Computed values

With r2SCAN, we obtain for the La-Au-Zn-Al compound LaAu$_2$ZnAl$_2$ (space group P$\bar{3}$m1) an energy above hull (E$_{hull}$) of 104 meV/atom, an E$_{coh}$ of 3.85 eV per atom, a DOS at the Fermi level of 0.51 per eV per atom, an unenhanced Sommerfeld coefficient γ of 7.14 mJ/(mol K²), a density ρ of 8.97 g/cm³ and a spin-orbit-corrected formation energy per atom of -0.636 eV per atom. Calculations on yttrium chromium silicide (YCr$_2$Si$_2$) (space group I4/mmm) (under biaxial strain of +2% in the (001) plane) with PBEsol+DMFT yield a γ$_{el}$ of 72.60 mJ/(mol K²). Calculations on the Sr-Ca-Pd compound Sr$_2$CaPd$_9$ (space group R$\bar{3}$m) with r2SCAN yield an energy above hull (E$_{hull}$) of 28 meV/atom, an E$_{coh}$ of 4.08 eV per atom, a DOS at the Fermi level of 0.81 per eV per atom, an unenhanced Sommerfeld coefficient γ of 22.8 mJ/(mol K²) and a density ρ of 8.54 g/cm³. With PBEsol+DMFT, we obtain for the Co-Cu-Al compound Co$_2$Cu$_5$Al (space group R$\bar{3}$m) (+1.5% uniaxial strain parallel to [0001]) a γ$_{el}$ of 70.760 mJ/(mol K²). Calculations on the Mo-Ni-Pt compound MoNi$_2$Pt$_2$ (space group C2/m) with r2SCAN yield an energy above hull (E$_{hull}$) of 30 meV/atom, an E$_{coh}$ of 5.46 eV per atom, a DOS at the Fermi level of 0.79 per eV per atom, an unenhanced Sommerfeld coefficient γ of 9.25 mJ/(mol K²), a density ρ of 14.99 g/cm³ and a spin-orbit-corrected formation energy per atom of -0.200 eV per atom. Experimentally, Ag3Sn2Ge3P6 (I-43m) has a volume of 20.26 Å³/atom (diffraction). Calculations on Ag3Sn2Ge3P6 (space group I-43m) with r2SCAN yield an equilibrium volume at 300 K of 21.17 Å³/atom, a mass density at 300 K of 5.41 g/cm³, a B$_{static}$ of 70 GPa, an inverse compressibility at 0 K of 69 GPa, an inverse compressibility at 300 K of 67 GPa and a Cp at 300 K of 321 J/(mol K). Calculations on potassium chromite (KCrO2) (space group R$\bar{3}$m) with r²SCAN+U yield a vib. entropy (50 K) of 2.4 J/(mol K), a vib. entropy (100 K) of 14.0 J/(mol K), a vib. entropy (200 K) of 44.8 J/(mol K), a vib. entropy (298 K) of 72.8 J/(mol K), a vib. entropy (600 K) of 133.6 J/(mol K) and a vib. entropy (1000 K) of 182.8 J/(mol K). With r²SCAN+rVV10, we obtain for Ca$_2$La$_4$Sb$_3$O$_2$ (space group I4/mmm) an energy above hull (E$_{hull}$) of 81 meV/atom, an E$_{coh}$ of 5.19 eV per atom, a DOS at the Fermi level of 0.25 per eV per atom, an unenhanced Sommerfeld coefficient γ of 6.4 mJ/(mol K²), a density ρ of 5.65 g/cm³ and a spin-orbit-corrected formation energy per atom of -1.964 eV per atom. Calculations on zirconium nickel silicide (Zr$_2$Ni$_3$Si) (space group P6$_3$/mmc) with r2SCAN yield an energy above hull (E$_{hull}$) of 52 meV/atom, an E$_{coh}$ of 5.64 eV per atom, a DOS at the Fermi level of 0.77 per eV per atom, an unenhanced Sommerfeld coefficient γ of 10.86 mJ/(mol K²) and a density ρ of 7.65 g/cm³. With PBEsol+DMFT, we obtain for Ti2W4MnCo (space group P21/m) (2 + 2 superlattice) a γ$_{el}$ of 29.568 mJ/(mol K²). Calculations on MnIr5 (space group Cmmm) with r2SCAN yield an energy above hull (E$_{hull}$) of 22 meV/atom, an E$_{coh}$ of 6.63 eV per atom, a DOS at the Fermi level of 0.74 per eV per atom, an unenhanced Sommerfeld coefficient γ of 10.38 mJ/(mol K²), a density ρ of 20.05 g/cm³ and a spin-orbit-corrected formation energy per atom of -0.163 eV per atom. Calculations on Li2BaAl2Ge2 (space group R-3m) with r2SCAN yield an energy above hull (E$_{hull}$) of 0.0 meV/atom, an E$_{coh}$ of 3.36 eV per atom, a DOS at the Fermi level of 0.14 per eV per atom, an unenhanced Sommerfeld coefficient γ of 2.24 mJ/(mol K²) and a density ρ of 4.00 g/cm³.